Computed values

r2SCAN gives B2 MgY [Pm-3m] a room-temperature resistivity of 31.5 μΩ-cm. r2SCAN gives Hf2GeSiTe2 [P-4m2] a room-temperature resistivity of 16.5 μΩ-cm. PBEsol predicts that Mo2AsB [P-6m2] (on the lattice of Mo2AsP) has a room-temperature resistivity of 35.4 μΩ-cm. Experimentally, Al (Fm-3m) has a resistivity of 2.65 μΩ cm (bulk metal). r2SCAN gives Al a room-temperature resistivity of 2.1 μΩ-cm. PBEsol gives B2 TaMo (remark: doubtful) a room-temperature resistivity of 4.1 μΩ-cm. In experiments on PdCu (Pm-3m), the resistivity is 5.48 μΩ cm (polycrystal, 295 K, resistometry). PBEsol predicts that B2 PdCu [No. 221] has a room-temperature resistivity of 4.4 μΩ-cm. PBEsol predicts that CsLa2Te3 [P-3m1] has a room-temperature resistivity of 78.2 μΩ-cm. r2SCAN gives Pd3TlInS2 [R-3m] a room-temperature resistivity of 42.3 μΩ-cm. PBEsol gives cubic RhAl$_{3}$ [No. 221] (remark: doubtful) a room-temperature resistivity of 12.1 μΩ-cm. r2SCAN gives cubic ZrOs [No. 221] a room-temperature resistivity of 4.2 μΩ-cm. PBEsol gives tetragonal Hf$_{2}$ZrTaN$_{4}$ [No. 119] a room-temperature resistivity of 23.0 μΩ-cm. r2SCAN gives tetragonal TiAg [No. 129] a room-temperature resistivity of 17.6 μΩ-cm. PBEsol predicts that B1 YS (biaxial ε$_{∥}$ = +1.6%, (001) plane) (remark: doubtful) has a room-temperature resistivity of 23.6 μΩ-cm. PBEsol gives cubic LiAg$_{6}$In [No. 225] a room-temperature resistivity of 4.9 μΩ-cm. Experiment gives unstrained Be (α hcp, P63/mmc) a resistivity of 4 μΩ cm (293 K). PBEsol predicts that hexagonal Be [No. 194] (biaxial ε$_{∥}$ = +1.5%, (10$\bar{1}$0) plane) has a room-temperature resistivity of 4.0 μΩ-cm. PBEsol predicts that NiAs-type SnCu (uniaxial strain ∥ [0001]: -2%) has a room-temperature resistivity of 5.4 μΩ-cm.